Calculated properties

SrFe3(PO4)3 (Imma, No. 74)
functional: r2SCAN+U
energy of formation: -2.45 eV/atom

CsAg3Hg2SnAs4Se12 (P1, No. 1)
functional: r2SCAN+rVV10
energy of formation: -0.30 eV/atom

Re3C2 (P-6m2)
functional: r2SCAN
energy of formation: 0.01 eV/atom

Hf2ON2 (P1)
functional: r2SCAN
energy of formation: -2.47 eV/atom

α-magnesium hydride (P42/mnm, No. 136)
functional: r2SCAN+rVV10
energy of formation: -0.28 eV/atom
experimental value: formation enthalpy = -75.3 kJ/mol (rutile)

monoclinic tungsten dioxide (P21/c, No. 14)
functional: vdW-DF-cx
energy of formation: -2.03 eV/atom
experimental value: formation enthalpy = -590.1 kJ/mol

Sc7HfAg4Ga4 (P-43m, No. 215)
functional: r2SCAN
energy of formation: -0.45 eV/atom

cotunnite-type thorium(IV) sulfide
functional: optB86b-vdW
energy of formation: -2.13 eV/atom
experimental value: formation enthalpy = -626.3 kJ/mol (298 K)

Ca5Al2 (R-3m)
functional: r2SCAN
energy of formation: -0.16 eV/atom

Sc4Pt3Zn (R-3m, No. 166)
functional: r2SCAN
energy of formation: -1.10 eV/atom

ScPt2Cd (P4/mmm)
functional: r2SCAN-L
remark: doubtful: it relaxed to a cell whose proportions differ from the given one's by over 8%
energy of formation: -0.81 eV/atom

thenardite (anhydrous sodium sulfate) (Fddd, No. 70)
functional: r2SCAN
energy of formation: -1.98 eV/atom
experimental value: formation enthalpy = -1387 kJ/mol, or -2.054 eV/atom (thenardite)

Ta2BeNb3 (R-3m, No. 166)
functional: HSE06
energy of formation: 0.12 eV/atom

Co5Zn2AlB2 (P4/mbm, No. 127)
functional: r2SCAN
energy of formation: -0.14 eV/atom

Y2AgMg (Fm-3m)
functional: MS-PBEl
remark: doubtful: it includes the strain energy of another functional's geometry
energy of formation: -0.20 eV/atom

Zr2Pd2CuAuIn2 (P-4m2, No. 115)
functional: r2SCAN
energy of formation: -0.58 eV/atom

C10H16MnO9S (P21, No. 4)
functional: r2SCAN+rVV10
energy of formation: -0.67 eV/atom

LiCaPaS4 (Imma)
functional: r2SCAN+rVV10
energy of formation: -1.90 eV/atom

Sc5Ni2Cu (I4/mcm, No. 140)
functional: r2SCAN
energy of formation: -0.29 eV/atom

MgCu5 (P-62m, No. 189)
functional: PBEsol
energy of formation: -0.02 eV/atom

ZrCuZn (P-62m, No. 189)
functional: r2SCAN
energy of formation: -0.28 eV/atom

MgYPt2 (Fm-3m)
functional: TM
energy of formation: -0.87 eV/atom

ordered NaLuSe0.25S1.75 (R3m, No. 160)
functional: PBEsol
energy of formation: -1.83 eV/atom

Zn3S2Se (R3m, No. 160)
functional: r2SCAN
energy of formation: -0.93 eV/atom

CaCu3B (P4mm, No. 99)
functional: PBEsol
energy of formation: -0.05 eV/atom

Pb2SSe (I41/amd)
functional: r2SCAN
energy of formation: -0.68 eV/atom

FrCdCmSe3 (Cmcm, No. 63)
functional: r2SCAN+rVV10
energy of formation: -1.53 eV/atom

AgInTe2 (silver indium telluride) (P-4m2, No. 115)
functional: r2SCAN
energy of formation: -0.37 eV/atom
experimental value: AgInTe2 (I-42d): formation enthalpy = -115 kJ/mol (at 298 K, by electromotive force measurements)

K3BiO4 (P2/c, No. 13)
functional: r2SCAN
energy of formation: -1.44 eV/atom

ordered HgS0.2Se0.8 (R3m, No. 160)
functional: r2SCAN
energy of formation: -0.24 eV/atom

LaY2Tl3Se6 (C2/m, No. 12)
functional: r2SCAN+rVV10+SOC
remark: doubtful: it includes the strain energy of another functional's geometry
energy of formation: -1.58 eV/atom

CaPt (P63/mmc)
functional: r2SCAN
energy of formation: -0.97 eV/atom